{"formula": "Ba1 O4 Sb2", "sg": "R-3m, rhombohedral", "xc": "rVV10", "remark": "without LO-TO splitting", "highest zone-center phonon [cm-1]": 702}
{"formula": "beta-triniobium octabromide", "xc": "r²SCAN+rVV10", "remark": "without LO-TO splitting", "highest zone-center phonon [cm-1]": 308, "experimental value": "highest zone-centre phonon = 310 cm⁻¹ (300 K, polarized Raman scattering)"}
{"formula": "zinc(II) oxide", "sg": "P3m1, trigonal", "case": "+2.4% (0001) biaxial strain", "xc": "PET-OMat-S (machine-learned potential)", "remark": "without LO-TO splitting", "highest zone-center phonon [cm-1]": 504, "experimental value": "unstrained ZnO (P63mc): highest zone-centre phonon = 551.7 cm⁻¹ (single crystal, 10 K, inelastic neutron scattering)"}
{"formula": "HfTiTe6", "sg": "Pm", "xc": "rVV10", "remark": "without LO-TO splitting", "highest zone-center phonon [cm-1]": 234}
{"formula": "Br6 Ca1 Pb2", "sg": "R-3m, rhombohedral", "xc": "rVV10", "remark": "without LO-TO splitting", "highest zone-center phonon [cm-1]": 214}
{"formula": "Al1 Ga5 N6", "sg": "P3m1, trigonal", "xc": "DFT (PBEsol)", "remark": "without LO-TO splitting", "highest zone-center phonon [cm-1]": 777}
{"formula": "Al1 B4 N3 P2", "sg": "Cm, monoclinic", "xc": "r2SCAN meta-GGA", "remark": "without LO-TO splitting", "highest zone-center phonon [cm-1]": 1278}
{"formula": "Au1 Cu2 La3", "sg": "P4/mmm, tetragonal", "xc": "HSE12", "remark": "without LO-TO splitting", "highest zone-center phonon [cm-1]": 114}
{"formula": "silicon carbide", "sg": "P-6m2, hexagonal", "case": "-1% uniaxial strain parallel to [11-20]", "xc": "r²SCAN+rVV10", "remark": "without LO-TO splitting", "highest zone-center phonon [cm-1]": 1039, "experimental value": "unstrained SiC (3-layer polytype, F-43m): highest zone-centre phonon = 795 cm⁻¹ (Raman)"}
{"formula": "Ta2NbCN2", "sg": "Pm", "xc": "PET-OMat-S (machine-learned potential)", "remark": "without LO-TO splitting", "highest zone-center phonon [cm-1]": 708}
{"formula": "Al1 B1 Cu2 Se4", "sg": "I-4, tetragonal", "xc": "DFT (PBEsol)", "remark": "without LO-TO splitting", "highest zone-center phonon [cm-1]": 548}
{"formula": "Be1 Cd3 S2 Te2", "sg": "Cm, monoclinic", "xc": "DFT (PBEsol)", "remark": "without LO-TO splitting", "highest zone-center phonon [cm-1]": 551}
{"formula": "HoD3-type samarium trihydride", "xc": "r2SCAN meta-GGA", "remark": "has imaginary modes; without LO-TO splitting", "highest zone-center phonon [cm-1]": 1333}
{"formula": "Ge1 Hf1 Mn2 N4", "sg": "Cm, monoclinic", "xc": "SevenNet-0 (machine-learned potential)", "remark": "not the ground state; without LO-TO splitting", "highest zone-center phonon [cm-1]": 699}
{"formula": "Cs1 Er1 Te3 Zn1", "sg": "Cmcm, orthorhombic", "xc": "r²SCAN+rVV10", "remark": "without LO-TO splitting", "highest zone-center phonon [cm-1]": 191}
{"formula": "vanadium diboride", "sg": "P63/mmc, hexagonal", "xc": "DFT (PBEsol)", "remark": "without LO-TO splitting", "highest zone-center phonon [cm-1]": 1013}
{"formula": "HfNi2Si2", "sg": "I4/mmm", "case": "on the lattice of TiNi2Si2", "xc": "N12", "remark": "without LO-TO splitting", "highest zone-center phonon [cm-1]": 542}
{"formula": "orthorhombic dicalcium silicide", "xc": "r2SCAN meta-GGA", "remark": "without LO-TO splitting", "highest zone-center phonon [cm-1]": 270}
{"formula": "Ru3 Ti5", "sg": "Im-3m, cubic", "xc": "DFT (PBEsol)", "remark": "without LO-TO splitting", "highest zone-center phonon [cm-1]": 324}
{"formula": "C6H8Cl2N2Ni", "sg": "P2/c, monoclinic", "case": "under 3 GPa", "xc": "r²SCAN+rVV10", "remark": "without LO-TO splitting", "highest zone-center phonon [cm-1]": 3316}
{"formula": "Ga1 N1 Ti2", "sg": "R-3m, rhombohedral", "case": "under 10 GPa", "xc": "DFT (PBEsol)", "remark": "without LO-TO splitting", "highest zone-center phonon [cm-1]": 653}
{"formula": "stannite CCoTS", "xc": "r²SCAN+D4", "remark": "without LO-TO splitting", "highest zone-center phonon [cm-1]": 350}